## tetragonal HfTiGe (I4/mmm, No. 139)
r2SCAN results
electrons per atom (filled shells, Hf 5d): 3.1
band centre from the Fermi level (filled shells, Hf 5d): -1.98 eV
electrons per atom (filled shells, Ti 3d): 2.9
band centre from the Fermi level (filled shells, Ti 3d): -1.57 eV
electrons per atom (filled shells, Ge 4s): 1.3
band centre from the Fermi level (filled shells, Ge 4s): -9.20 eV

## monoclinic RhSbP (P2_1/c, No. 14), free holes
r²SCAN + spin-orbit coupling results
remark: The undoped crystal's own electrons and holes change the coefficient by 10 μV/K or more up to 10¹⁸ per cm³ at 600 K and up to 10¹⁹ at 900 K, and the second set's often at heavier doping and lower temperature too. Those values hang on the gap, and on giving electrons and holes the same relaxation time. r2SCAN usually makes a gap too narrow. HSE06 gives these bands a gap of 0.71 eV
Seebeck coefficient at 900 K (doping 1e+18 per cm³): 138 μV/K
Seebeck coefficient at 900 K (doping 1e+19 per cm³): 258 μV/K
Seebeck coefficient at 900 K (doping 1e+20 per cm³): 295 μV/K
Seebeck coefficient at 900 K (doping 1e+21 per cm³): 133 μV/K

## cubic ErPt3 (Pm-3m, No. 221)
r2SCAN results
absorption of a small sphere in water (400 to 700 nm): 7.6 μm²/μm³
absorption of a small sphere in water (700 to 1350 nm): 5.9 μm²/μm³

## K2Li2SiO4 (P-1)
r2SCAN results
electron mass (at 23° from [011]): 0.49 m_e
electron mass (at 16° from the normal to the bc plane): 0.52 m_e
electron mass (at 14° from [01−1]): 0.54 m_e

## monoclinic Li2MoO3(TeO3) (P2_1/c, No. 14)
r2SCAN results
computed least direct gap: 3.46 eV

## tetragonal BeSO4·4H2O (I-4c2, No. 120)
r²SCAN+rVV10 results
electron density of states mass: 0.56 m_e
effective density of conduction states at 300 K: 1e+19 per cm³
distance to the next conduction band: 3.09 eV
hole mass: 6.3 m_e
hole density of states mass: 9.6 m_e
effective density of valence states at 300 K: 7.5e+20 per cm³

## orthorhombic La3Mg4Pt4 (Immm, No. 71)
r2SCAN results
interband ε2 (3 eV): 11
interband ε2 (5 eV): 6.0

## orthorhombic ScRu5Ga6 (Immm, No. 71)
r2SCAN results
permittivity at 633 nm (ε1): 1.9
permittivity at 633 nm (ε2): 19

## V8O15 (P-1)
r²SCAN+U results
volume: 10.1 Å³/atom
measured: volume 9.90 Å³/atom (diffraction)

## VO(HPO4)·2H2O (P21/c)
r²SCAN+U+rVV10 results
hole density of states mass: 19 m_e
effective density of valence states at 300 K: 2.1e+21 per cm³
distance to the next valence band of its spin: 0.00 eV

## orthorhombic LaTmO3 (Pnma, No. 62), interstitial thulium, optimal growth conditions for forming the defect
r²SCAN with HSE06 band edges results
formation energy with Fermi level at valence band top (charge +3): -7.64 eV
formation energy with Fermi level at valence band top (charge +2): -3.00 eV
formation energy with Fermi level at valence band top (charge +1): 1.89 eV
formation energy with Fermi level at valence band top (charge 0): 6.93 eV
formation energy with Fermi level at valence band top (charge -1): 12.12 eV
formation energy with Fermi level at valence band top (charge -2): 17.44 eV

## rhombohedral OsF6 (R-3, No. 148)
PBEsol+SOC results
largest spin moment on one atom: 1.210 μB
largest orbital moment on one atom, in size: 0.484 μB

## monoclinic In4N3As (Pm, No. 6)
PET-OMat-S (machine-learned potential) results
lowest optical phonon at the zone centre (negative if imaginary): 50.32 cm⁻¹

## orthorhombic TaMoTe4 (Pmn2_1, No. 31)
optB86b-vdW results
density: 8.44 g/cm³
energy above competing phases: 4 meV/atom
states at Fermi level: 0.40 per eV per atom

## Ba3Hf2O7 (I4/mmm), N on O's site, site 8g at 0 0.5 0.1, in the growth that favours it most
r²SCAN with HSE06 band edges results
remark: further charges may be stable
formation energy with Fermi level at valence band top (charge 0): 1.72 eV
formation energy with Fermi level at valence band top (charge -1): 3.79 eV

## orthorhombic Y3GeS2 (Immm, No. 71), (103) surface
r2SCAN results
surface energy: 0.74 J/m2